Simulation summary

Compound & Symmetry & Case & Functional & Remark & Result & measured \\
\hline
BaLaCoTaO$_6$ & Cm, no. 8 & - & r2SCAN+U & - & electron effective mass m* 3.40 m_0 & - \\
Mg-Zn compound Mg$_2$Zn$_{11}$ & Pm-3, no. 200 & - & r²SCAN & - & formation enthalpy -0.08 eV/atom & formation enthalpy -116.5 kJ/mol, or -0.09286 eV/atom (298 K, acid solution calorimetry) \\
tin arsenide Sn$_3$As$_4$ & P-43m, no. 215 & under 1 GPa & GGA-PBEsol & - & atomic volume 26.5 Å3/atom & - \\
α-Ta2C & P-3m1 & - & HSE06+SOC & - & thermopower S (undoped, T = 300 K) -33 μV K⁻¹; thermopower S (undoped, T = 600 K) -60 μV K⁻¹; thermopower S (undoped, T = 900 K) -78 μV K⁻¹ & - \\
Ta-Mn compound Ta$_3$Mn & P4/mmm, no. 123 & - & r²SCAN & - & mean imaginary dielectric constant ε₂ due to interband transitions at wavelengths of 800 to 2500 nm 27 & - \\
potassium cobalt bromide K$_3$Co$_2$Br$_8$ & R-3m, no. 166 & - & r2SCAN+U+rVV10 & - & electric field gradient V$_{zz}$ at Co 0.31 ×10²¹ V/m²; η of the EFG at Co 0.00; magnitude of e²qQ/h at the Co site 3.19 MHz; max. NQR freq. (Co) 0.683 MHz & - \\
TiTaIrPt & I-4m2 & - & r²SCAN & - & B$_0$ 251 GPa & - \\
Ca2Zn & C2/m & - & r²SCAN & - & B$_0$ 24 GPa & - \\
CuZnGe$_2$O$_6$ & C2/c, no. 15 & - & r²SCAN & elastically unstable & C46 30.5 GPa & - \\
Ag2GeTeS2 & Imm2 & - & r2SCAN+rVV10 and r2SCAN & - & Tr(ε$_∞$)/3 9.27 & - \\
cesium sodium magnesium antimonide CsNaMg$_2$Sb$_2$ & P4mm, no. 99 & - & M05-2X & - & calculated electronic band gap 3.42 eV & - \\
hafnium aluminum nitride Hf$_6$Al$_2$N & Fm-3m, no. 225 & - & PBEsol+SOC & - & plasma energy ħω_p 2.1 eV; rms Fermi velocity 0.20 ×10⁶ m/s; ħω_ln 13 meV; coupling-weighted RMS phonon energy 19 meV; product λ⟨ω²⟩ of electron-phonon coupling strength and mean-square phonon energy 260 meV²; energy below which phonons contribute 50% of the EPC constant λ 12 meV & - \\